When the (001) surface of TiAl in I41/amd (13.1 Å film) is calculated with MS-B86bl, the calculated band gap is 0.00 eV. When bulk TiAl (phase not stated) is measured, the band gap is 0 eV (metallic, no gap). We ran HSE06 on rhombohedral TiRhLaPbO6 in R3 and found that its calculated band gap is 2.75 eV. When monoclinic AlAu8Pd2(100) surface in C2/m (t_film = 13.8 Å) is calculated with HSE06, the calculated band gap is 0.00 eV. We ran HSE06 on rhombohedral AcTl2CsCl6 in R3 and found that its calculated band gap is 5.10 eV. We ran HSE06 on rhombohedral lanthanum gallate in R-3c ((0001) biaxial strain, ε = +3.6%) and found that its calculated band gap is 4.70 eV. When unstrained LaGaO3 (Pnma) is measured, the band gap is 4.4 eV. We ran r2SCAN+rVV10 on rhombohedral PtTb7I12 in R-3 (remark: 4f levels left out) and found that its calculated band gap is 0.19 eV. We ran HSE06 on triclinic C14H11GdN2O11 in P-1 and found that its calculated band gap is 3.78 eV. When tetragonal In4IrLu5 in P4/mmm (at the lattice parameters of Sc5IrIn4) is calculated with GGA-PBEsol, the calculated band gap is 0.00 eV. We ran HSE06 on triclinic CdZnCu4Si2S4Se4 in P1 (uniaxial strain ∥ [010]: +1%) and found that its calculated band gap is 1.98 eV. We ran GGA-PBEsol on triclinic Cd2Zn2Y2Mg in P1 and found that its calculated band gap is 0.00 eV. When monoclinic zirconium triselenide in P21/m (uniaxial strain ∥ [010]: -1%) is calculated with r2SCAN+D3(BJ), the calculated band gap is 0.53 eV. In experiments on unstrained ZrSe3 (ZrSe3 type, P21/m), the optical gap is 1.25 eV. When rhombohedral Ca2BaSi6 in R-3 is calculated with HSE06, the calculated band gap is 0.00 eV.